DFT results

In the lab, GaSe (R3m) shows a band gap of 2.0 eV. HSE gives gamma-GaSe a calculated energy band gap of 1.65 eV. r²SCAN predicts that monoclinic MoTcCoP4 (space group Cm) has a magnetic moment per atom of 0.00 μB per atom. PET-OMAD-S (machine-learned potential) gives tetragonal Ta2RuPt (space group I4/mmm) an elastic stiffness c44 of 105.9 GPa and a Voigt-Reuss-Hill Poisson ratio ν_VRH of 0.349. GGA-PBE predicts that tetragonal ordered Sn0.5Ge0.5O2 (space group I41md) has a volume per atom of 11.2 Å3/atom. HSE gives monoclinic Sr2ScPaO6 (space group P21/c) a calculated minimum direct energy gap of 5.51 eV. r²SCAN predicts that ScGa5(BO3)6 (space group P-3) has a magnetic moment per atom of 0.00 μB per atom. HSE predicts that tetragonal TaO2F (space group P4/mmm) has a volume per atom of 15.1 Å3/atom. r2SCAN+U predicts that rhombohedral CoFeCl6 (space group R3) has a magnetic moment per atom of 0.00 μB per atom. GGA-PBEsol predicts that rhombohedral V2MoB6 (space group R-3m) (remark: doubtful: the cell and its end members may not have kept one structure) has an excess enthalpy over a mechanical mixture of P6/mmm VB2 and P6/mmm MoB2 of 3.395 meV per atom. GGA-PBEsol predicts that ZnO (+1.2% isotropic strain within the (0001) plane) has a strain perpendicular to the (0001) plane of -1.260 %. r²SCAN predicts that NaTiON (space group Pmmn) has a volume per atom of 12.8 Å3/atom. PET-OMat-S (machine-learned potential) gives tetragonal IrPtAg2 (space group P4/mmm) a min. optical phonon freq. at Γ (imag. as negative) of 52.67 1/cm. r²SCAN gives orthorhombic CsAuSi (space group Immm) a ħω_p (r²SCAN) of 2.84 eV, an electrical resistivity of a square nanowire 8 nm wide at room temperature (r2SCAN) of 22.2 micro-ohm cm, a Ziman resistivity ρe-ph at T = 77 K (r²SCAN) of 10.77 micro-ohm cm, a phonon-limited TCR at room temperature of 0.351 % per K, a Drude mean free time of electrons at room temperature from the r2SCAN functional of 11.8 fs and a ratio of the largest to the smallest principal resistivity calculated with r2SCAN of 352.85. r²SCAN predicts that triclinic K4CuO4 (space group P-1) has a formation energy of -1.13 eV atom⁻¹. r²SCAN gives orthorhombic CeTh2O6 (space group Immm) a ρ_calc of 9.07 g/cm3, a signed distance to the hull of all other phases (positive above) of 7 meV per atom and an atomisation energy per atom of 7.68 eV atom⁻¹. r²SCAN predicts that monoclinic RbTlBi2S4 (space group C2) has a magnetic moment per atom of 0.00 μB per atom. SevenNet-0+D3(BJ) (machine-learned potential) predicts that a two-dimensional (2D) nanosheet of monoclinic ordered GaTe0.25Se0.75 (space group P2/m) (2-layer) has a cleavage energy of 0.31 J m⁻². PBE+D3(BJ) gives a two-dimensional (2D) nanosheet of hexagonal InS (space group P63/mmc) (4-layer) a cleavage energy of 0.30 J m⁻². GGA-PBE predicts that orthorhombic CeRe4Al2 (space group Cmmm) has a volume per atom of 18.3 Å3/atom. SevenNet-0 (machine-learned potential) gives monoclinic LiNbO2S (space group Cc) (+2.25% isotropic strain within the (001) plane) a strain energy Es of 3.915 meV per atom and a mean biaxial stress (tension positive) of 1.897 GPa. GGA-PBE gives hexagonal Mn3Ir (space group P63/mmc) a volume per atom of 11.7 Å3/atom. GGA-PBE predicts that InAlS3 (space group R3c) has a formation energy of -0.76 eV atom⁻¹. GGA-PBE gives Li2ZrN2 (space group P-3m1) a calculated Eg (direct) of 2.408 eV. r²SCAN gives Sr3MoO6 (space group P-1) a calculated minimum direct energy gap of 2.48 eV.